## MgCr2O4 (Cmcm)
vdW-DF3-opt2 results
aggregate shear modulus: 101 GPa
Young's modulus (isotropic average): 258 GPa
Poisson's ratio of a randomly oriented polycrystal: 0.279
c11: 349 GPa
c12: 118 GPa
c13: 74.5 GPa

## C15 ZrFe2 (Fd-3m)
r2SCAN+D4 results
aggregate shear modulus: 85.8 GPa
Young's modulus (isotropic average): 213 GPa
Poisson's ratio of a randomly oriented polycrystal: 0.240
c11: 233 GPa
c12: 88.0 GPa
c13: 88.0 GPa
expt.: shear modulus = 75.6 GPa (C15 Laves, polycrystal, corrected for porosity, ultrasonic pulse-echo), Young's modulus = 186 GPa (polycrystal, sound velocities), Poisson's ratio = 0.26 (polycrystal, derived from the sound-velocity E and G of Okada et al.)

## rock-salt potassium iodide
PBE0 results
aggregate shear modulus: 5.96 GPa
Young's modulus (isotropic average): 15.2 GPa
Poisson's ratio of a randomly oriented polycrystal: 0.270
c11: 25.5 GPa
c12: 3.7 GPa
c13: 3.7 GPa
expt.: shear modulus = 5.96 GPa, Young's modulus = 15 GPa (polycrystal, 298 K), Poisson's ratio = 0.289 (rock salt, single crystal, 295 K, Hill average of single-crystal constants, ultrasonic pulse), C11 = 27.4 GPa (single crystal), C12 = 4.26 GPa (rock salt, single crystal)

## TiFe (Pm-3m)
DFT-PBE results
aggregate shear modulus: 98.6 GPa
Young's modulus (isotropic average): 253 GPa
Poisson's ratio of a randomly oriented polycrystal: 0.282
c11: 386 GPa
c12: 97.1 GPa
c13: 97.1 GPa
expt.: C11 = 310 GPa (B2 (CsCl type), ultrasonic resonance and velocity), C12 = 86 GPa (B2 (CsCl type), ultrasonic resonance and velocity)

## Ti2AlN (P63/mmc)
vdW-DF3-opt2 results
aggregate shear modulus: 121 GPa
Young's modulus (isotropic average): 291 GPa
Poisson's ratio of a randomly oriented polycrystal: 0.199
c11: 320 GPa
c12: 70.9 GPa
c13: 94.5 GPa
expt.: shear modulus = 124 GPa (MAX phase, hexagonal), Young's modulus = 285 GPa (polycrystal, resonant ultrasound spectroscopy), Poisson's ratio = 0.18 (MAX phase, hexagonal)

## Sr(NO3)2 (Pa-3)
rVV10 results
aggregate shear modulus: 13.5 GPa
Young's modulus (isotropic average): 36.2 GPa
Poisson's ratio of a randomly oriented polycrystal: 0.342
c11: 48.7 GPa
c12: 32.8 GPa
c13: 32.8 GPa
expt.: shear modulus = 13.8 GPa (298 K, Hill average of single-crystal elastic constants), Young's modulus = 36 GPa (298 K, Hill average of single-crystal elastic constants), Poisson's ratio = 0.347 (293 K, Hill average of single-crystal elastic constants), C11 = 42.55 GPa (293 K, ultrasonic), C12 = 29.21 GPa (cubic, single crystal, 293 K)

## CaB6 (Pm-3m)
revTPSS results
aggregate shear modulus: 86.0 GPa
Young's modulus (isotropic average): 217 GPa
Poisson's ratio of a randomly oriented polycrystal: 0.261
c11: 441 GPa
c12: 6.0 GPa
c13: 6.0 GPa
expt.: Young's modulus = 452 GPa (CaB6 type)

## corundum-type vanadium sesquioxide
rVV10 results
aggregate shear modulus: 93.8 GPa
Young's modulus (isotropic average): 244 GPa
Poisson's ratio of a randomly oriented polycrystal: 0.303
c11: 299 GPa
c12: 134 GPa
c13: 169 GPa
expt.: shear modulus = 81.2 GPa (α-Al2O3 type (trigonal), single crystal, 298 K, Hill average, ultrasonic pulse), Poisson's ratio = 0.294 (α-Al2O3 type (trigonal), single crystal, 298 K, Hill average, ultrasonic pulse), C11 = 256 GPa (high-temperature metallic phase, 273 K), C12 = 71.5 GPa (high-temperature metallic phase, 298 K), C13 = 148 GPa (trigonal, single crystal, 293 K, ultrasonic)

## gadolinium vanadate (GdVO4) (I4_1/amd)
DFT-PBE results
aggregate shear modulus: 44.8 GPa
Young's modulus (isotropic average): 119 GPa
Poisson's ratio of a randomly oriented polycrystal: 0.333
c11: 209 GPa
c12: 40.5 GPa
c13: 78.5 GPa

## RhAs3 (Im-3)
DFT-HSE06 results
aggregate shear modulus: 88.2 GPa
Young's modulus (isotropic average): 217 GPa
Poisson's ratio of a randomly oriented polycrystal: 0.232
c11: 261 GPa
c12: 72.1 GPa
c13: 72.1 GPa

## Bi2Ge3O9 (P6_3/m)
MS2 results
aggregate shear modulus: 32.6 GPa
Young's modulus (isotropic average): 79.9 GPa
Poisson's ratio of a randomly oriented polycrystal: 0.225
c11: 106 GPa
c12: 17.0 GPa
c13: 29.9 GPa